Simulation summary

Compound	Space group	Case	Method	Remark	Result	experiment
ZnAlON	Pca21	electrons	HSE06 with spin–orbit coupling	-	maximum S²σ/τ at 300 K 2.2 ×10¹⁰ W/(m K² s); maximum S²σ/τ at 600 K 6.2 ×10¹⁰ W/(m K² s); maximum S²σ/τ at 900 K 11 ×10¹⁰ W/(m K² s)	-
orthorhombic Cr3C2	Cmcm	-	r2SCAN	-	mean Bader charge on chromium atoms 1.04 e; mean Bader charge on carbon atoms -1.56 e	-
monoclinic AuSiTe	C2/m	-	r²SCAN+rVV10	-	mean imaginary part of the interband dielectric function from 800 to 2500 nm 4.9	-
tetragonal BePdLaN	P4/nmm	-	r2SCAN	-	ε″ (interband, 0.5 eV) 9.8; ε″ (interband, 0.75 eV) 5.9; ε″ (interband, 1 eV) 3.9; ε″ (interband, 1.25 eV) 5.3; ε″ (interband, 1.5 eV) 7.2; ε″ (interband, 2 eV) 5.7	-
Zr3CoNiCuAl3	P-6	-	r2SCAN	metallic, and in good metals electrons carry most of the heat	K/μ 1.80; longitudinal acoustic velocity 6.26 km/s; vt 3.53 km/s; average sound velocity 3.93 km/s; TD 464 K; κph,min 1.2 W/(m·K)	-
triclinic C11H24BrNO2	P-1	-	r²SCAN+rVV10	-	atomic volume 8.4 A^3/atom	-
orthorhombic ZrSrO3	Pnma	La(Sr)	r²SCAN with HSE06 band edges	further charges may be stable	ZPL (h⁺ capture at q = 0) 5.15 eV; average vibrational quantum for hole capture by a center of charge 0 66 meV; emission maximum assuming radiative hole capture by a center of charge 0 4.41 eV	-
tetragonal ordered PbZr0.5Ti0.5O3	P4mm	-	r2SCAN	-	refractive index for light polarized perpendicular to the c axis 2.426; nc 2.358	PbZr0.5Ti0.5O3 (alloy, P4mm): refractive index 2.54 (film, ellipsometry at 633 nm)
orthorhombic C2H4AlCl4Cu	Pna21	-	r²SCAN+rVV10	-	C–H nearest-neighbor distance 1.09 Å; Cu–C nearest-neighbor distance 2.03 Å; Al–Cl nearest-neighbor distance 2.11 Å	-
hexagonal CuDy3SiS7	P63	evaluated at temperature T = 300 K	r2SCAN	-	phononic part of the thermal conductivity for heat flow along the crystallographic a axis 1.9 W/(m·K); κL along b 1.9 W/(m·K); phonon thermal conductivity parallel to c 2.4 W/(m·K)	-
InAlTe3	Pm-3m	-	r2SCAN	-	ρ 5.564 g/cm^3; mean nearest-neighbour distance 2.918 Å; cell parameter a 5.390 Å; avg. NN distance at the Te site (2 neighbors) 2.695 Å	-
orthorhombic Ag4Ca4Sr3	Immm	-	r2SCAN	-	unscreened free-carrier plasma energy ħω_p 3.37 eV; first (lowest) plasmon energy 4.18 eV; spectral width of the transmission window above the plasmon 0.00 eV; plasmonic quality factor −ε1/ε2 at 633 nm 1.8; solar absorptance of an opaque sample 29 %; luminous transmittance T_lum for a 10 nm thin film 56 %	-
Fr2Cu2VTe4	C222	-	r²SCAN+rVV10	-	atomic volume 32.6 A^3/atom	-
monoclinic RuSe2	C2/m	two-dimensional crystal, N = 2 layers	PBEsol+DMFT	-	computed bandgap 0.72 eV	bulk RuSe2 (Pa-3): optical gap 1.0 eV (298 K)
triclinic C24H12F8I2N6O2	P-1	-	HSE06	-	computed minimum direct band gap 2.73 eV; computed energy gap including spin-orbit interaction 2.70 eV; computed lowest direct bandgap including spin-orbit interaction 2.70 eV	-
hexagonal AlFeY3S7	P63	-	r²SCAN and HSE06	-	elastic modulus c11 110 GPa; elastic modulus c12 41.7 GPa; elastic modulus c13 45.5 GPa; elastic modulus c33 111 GPa; elastic modulus c44 37.6 GPa	-
orthorhombic Ni2Si	-	-	r2SCAN	-	width of the spectral range with hyperbolic behavior 0.00 eV; chroma C* 5; L* value 77; a* (+ red, − green) 1; b* 5; smallest principal value of ħω_p 4.24 eV	-
triclinic Hg2CuKBr6	P1	-	r²SCAN+rVV10	-	magnitude of the Cu quadrupole coupling constant 12.6 MHz; highest ν_NQR(Cu) 7.12 MHz	-
HfTaMnFe	F-43m	57Fe Mössbauer spectrum	r2SCAN	-	δIS (Fe, rel. to α-Fe) -0.19 mm/s; Fe quadrupole splitting 0.00 mm/s	-
orthorhombic HfO2	Pbcn	-	r2SCAN	-	mean Bader charge on hafnium atoms 2.75 e; mean Bader charge on oxygen atoms -1.37 e	-
monoclinic TiFe2O5	C2/c	-	r²SCAN+U	-	rms atomic displacement of iron per Cartesian direction at 298 K 0.068 Å; rms atomic displacement of titanium per Cartesian direction at 298 K 0.072 Å; rms atomic displacement of oxygen per Cartesian direction at 298 K 0.074 Å	-
hexagonal-diamond Ge	P63/mmc	-	HSEsol	-	ΔHf 0.02 eV per atom	-
monoclinic C16H16	P21/c	-	r²SCAN+rVV10	-	hole mass along the a-axis 0.84 m_e; hole effective mass along the b axis 5.4 m_e; mh* (⊥ ab plane) 12 m_e	-
Mg3IrSn3	P63/mmc	-	r2SCAN	-	electric field gradient Vzz at Mg 1.94 ×10²¹ V/m²; asymmetry parameter of the electric field gradient at Mg 0.63; magnitude of the Mg quadrupole coupling constant 9.34 MHz; highest ν_NQR(Mg) 2.63 MHz; electric field gradient Vzz at Sn -10.8 ×10²¹ V/m²; asymmetry parameter of the electric field gradient at Sn 0.82	-
(11-20) rhombohedral ordered Sn0.25Ge0.75Se0.75Te0.25 surface	R3m	slab thickness = 6.1 Å	HSE06	-	mean nearest-neighbour distance 2.534 Å; film thickness measured between the outermost atomic centers 4.239 Å; closest atom–atom distance 2.320 Å	-
monoclinic PdCuTlCl6	C2	-	r²SCAN+rVV10	-	ΔHf -0.80 eV per atom	-
Dy2Fe14Al3	R-3m	-	r2SCAN	4f moments left out	site magnetic moment (max.) 2.80 μB; saturation magnetization 1.48 T; magnitude of the spin polarisation P at the Fermi energy 58 %; E(lowest non-FM order) − E(FM) 38 meV per magnetic atom	-
tetragonal Sn3GaCu4Sr2	P-4m2	neutral V(Cu) (site 1 of 3), 30-site supercell, all Δμ = 0 relative to the elemental phases	HSE06	doubtful: it includes the strain energy of another functional's geometry	defect formation enthalpy ΔHf 0.69 eV	-
(010) orthorhombic Pd2CoTe2 surface	Ibam	Te termination above Pd	r2SCAN	-	outward displacement of the outermost Te atoms relative to the slab centre 0.11 Å	-
hexagonal Nb2Sr4O9	P63/m	Li(Sr), Wyckoff position 4f (1/3, 2/3, 0.14)	r²SCAN with HSE06 band edges	further charges may be stable	(1+/1−) level relative to the valence band maximum 1.17 eV; (1+/1−) level's depth below the conduction band minimum 4.25 eV	-
monoclinic Nb2Sc2C3	C2/m	-	r2SCAN	-	ε″ (interband, 0.5 eV) 24; ε″ (interband, 0.75 eV) 29; ε″ (interband, 1 eV) 25; ε″ (interband, 1.25 eV) 20; ε″ (interband, 1.5 eV) 17; ε″ (interband, 2 eV) 13	-
monoclinic Cd2B9N9	P2/m	wavelength: 633, thickness: 10	r2SCAN	-	polarised reflectance contrast ΔR at 633 nm 59 points	-